DFT-r2SCAN run on hexagonal InNi2 finished: E_f = -0.01 eV atom⁻¹
DFT-r2SCAN run on rhombohedral ZnCo8Fe14Zr6 (space group R3m) finished: E_f = -0.18 eV atom⁻¹
DFT-r2SCAN run on Li5BiS4 (space group R-3m) finished: E_f = -1.23 eV atom⁻¹
DFT-PBEsol run on cubic ScSBr (space group F-43m) finished: E_f = -1.81 eV atom⁻¹
DFT-r2SCAN run on trigonal CdCuNaS2 (space group P3m1) finished: E_f = -0.81 eV atom⁻¹
DFT-r2SCAN run on monoclinic TiMgLi2O4 (space group P2/c) finished: E_f = -2.90 eV atom⁻¹
DFT-HSE06 run on Cu2CdO2 (space group C222) finished: E_f = -0.63 eV atom⁻¹
DFT-r2SCAN run on hexagonal La2O2S (space group P-3m1), no spin finished: E_f = -3.46 eV atom⁻¹; vs observed: La2O2S (P-3m1): formation enthalpy = -1724 kJ/mol (powder, average of compiled experimental values)
r²SCAN+U run on rhombohedral Co2SrTeO6 (space group R3) finished: E_f = -1.70 eV atom⁻¹
r²SCAN+U+rVV10 run on Cs2MnBr4 (space group Pnma) finished: E_f = -1.74 eV atom⁻¹
DFT-PBE run on Ti3InN4 (space group Pm-3m) (remark: doubtful: it includes the strain energy of another functional's geometry) finished: E_f = -0.96 eV atom⁻¹
DFT-r2SCAN run on tetragonal CuZr2Sb3 (space group P-4m2) finished: E_f = -0.53 eV atom⁻¹